Computed values

When Sc3As2S (P-3m1) (+3.6% biaxial strain in the (0001) plane) is calculated with GGA-PBEsol, the lowest optical phonon at the zone centre (negative if imaginary) is 115.0 cm⁻¹.

When Er4Mg3Si2 (Cmmm) is calculated with r²SCAN, the density is 6.17 g/cm³, the energy above competing phases is 84 meV/atom and the states at Fermi level is 0.48 per eV per atom.

We ran DFT-LDA on a slab model of the (110) surface of ScPt2In (about 9 Å thick, with aluminum in place of the outermost indium) and found that its density of states within about 0.2 eV of the Fermi level is 0.459 states/eV per atom.

When Rb2SnP2 (Ibam, orthorhombic) is calculated with r2SCAN+rVV10 shifted to the HSE06 gap, the refractive index at long wavelengths is 2.40, the electronic permittivity is 5.75, the refractive index at 589 nm is 2.67, the birefringence at long wavelengths is 0.288, the birefringence at 589 nm is 0.356 and the onset of direct absorption at 1 per μm is 2.43 eV.

We ran r2SCAN+rVV10 on a film of TaNi2 (001) on TiSi2 (111) [Fddd] and found that its work of separation is 4.19 J/m², its shortest distance across is 2.16 Å and its contact potential is 0.63 eV.

We ran r²SCAN on Li4Ge3 (C2/m) and found that its volume is 17.4 Å³ per atom.

We ran r²SCAN on Cu5O4F (Pma2, orthorhombic) and found that its largest atomic moment is 0.62 μB, its magnetisation is 0.00 T, its size of the spin polarisation at Fermi level is 0.00 % and its lead of parallel spins over the best other order is -30 meV per magnetic atom.

When MgFeAlO4 (Imma, orthorhombic) is calculated with GGA-PBEsol, the largest spin moment on one atom is 3.914 μB.

We ran r²SCAN on Ti5Mo4Ir (P4/mmm, tetragonal) and found that its density is 8.749 g/cm³, its mean distance to the nearest neighbour is 2.713 Å, its lattice constant a is 3.121 Å, its lattice constant c is 15.88 Å and its mean distance from the Ir site to its 8 nearest neighbours is 2.714 Å.

We ran r²SCAN on In2Sn2BiSb (P-4m2, tetragonal) and found that its density is 6.697 g/cm³, its mean distance to the nearest neighbour is 3.168 Å, its mean distance from Bi to its 4 nearest neighbours is 3.228 Å and its mean distance from Sb to its 4 nearest neighbours is 3.138 Å.

We ran r²SCAN on PMCA CZTS (300 K) and found that its lattice thermal conductivity (a) is 10 W/(m K), its lattice thermal conductivity (b) is 10 W/(m K) and its lattice thermal conductivity (c) is 9.1 W/(m K). When Cu2ZnSnS4 (I-4) is measured, the thermal conductivity is 5.1 W/(m K) (single crystal, 295 K, 3-omega method).

When a Sc-site vacancy in orthorhombic lanthanum scandate (Pnma, orthorhombic) is calculated with HSE, the transition level above valence band (+3/+1) is 0.80 eV, the transition level below conduction band (+3/+1) is 5.05 eV, the transition level above valence band (+1/-3) is 1.33 eV and the transition level below conduction band (+1/-3) is 4.52 eV.

When β-tungsten monoboride (010) (Cmcm, orthorhombic) is calculated with r²SCAN, the surface energy is 2.61 J/m².

When Na6TeO6 (R-3) is calculated with HSE, the calculated least direct gap is 3.82 eV, the calculated band gap with spin-orbit coupling is 3.69 eV and the calculated least direct gap with spin-orbit coupling is 3.82 eV.

When Rh7Sn3 (C2/m) (at 9 GPa) is calculated with r²SCAN, the longest distance from Rh to its first shell of neighbours is 2.884 Å and the change in volume is -3.834 %.

When electron transport in PbBi6O4(PO4)4 (P-1, triclinic) is calculated with r2SCAN + spin-orbit coupling, the highest power factor over relaxation time (300 K) is 7.0 ×10¹⁰ W/(m K² s), the highest power factor over relaxation time (600 K) is 11 ×10¹⁰ W/(m K² s) and the highest power factor over relaxation time (900 K) is 11 ×10¹⁰ W/(m K² s).

We ran r²SCAN on K4Pa3TaN8 (R-3m, rhombohedral) and found that its energy above hull is 65 meV/atom, its cohesive energy is 5.57 eV/atom, its density is 7.07 g/cm³ and its formation energy with spin-orbit coupling is -1.290 eV/atom.

We ran r²SCAN on the (111) surface of Heusler CuAuZn2 (Fm-3m) (ending in half a plane of Cu over Zn) and found that its tensile surface stress averaged over directions is 1.7 N/m.

When a Fe dopant on a W site in WS2 (tungsten disulfide) (P-6m2, hexagonal) (2h site at (1/3, 2/3, 0.32), under growth conditions most favorable to the defect) is calculated with r2SCAN+rVV10 with HSE06 band edges (remark: further charges may be stable), the formation energy with Fermi level at valence band top (charge +2) is 2.08 eV, the formation energy with Fermi level at valence band top (charge +1) is 2.04 eV, the formation energy with Fermi level at valence band top (charge 0) is 2.36 eV, the formation energy with Fermi level at valence band top (charge -1) is 2.99 eV and the formation energy with Fermi level at valence band top (charge -2) is 4.88 eV.

When Rb3KZn2Sn2 (Pm, monoclinic) is calculated with HSE, the calculated band gap is 0.76 eV.

We ran r²SCAN on Ba2Pd3AuGa4 (P-4m2, tetragonal) and found that its mean Bader basin volume (Ba) is 25.1 Å³, its mean Bader basin volume (Pd) is 23.7 Å³, its mean Bader basin volume (Au) is 24.9 Å³ and its mean Bader basin volume (Ga) is 17.7 Å³.

We ran r2SCAN+U on KCuMg3V3O12 (C2/c, monoclinic) and found that its volume is 12.2 Å³ per atom.

When Cu2VO3(AsO4) (Cm) is calculated with r²SCAN, the distance to the next valence band of its spin is 0.03 eV.

When Sr2Mn2O5 (P4/mmm, tetragonal) is calculated with HSE, the sizes of the largest moments within atomic spheres (Mn) is 3.18 μB. Experimentally, Sr2Mn2O5 (Pbam) has an ordered moment of 3.44 μB (for Mn, 20 K, neutron powder diffraction).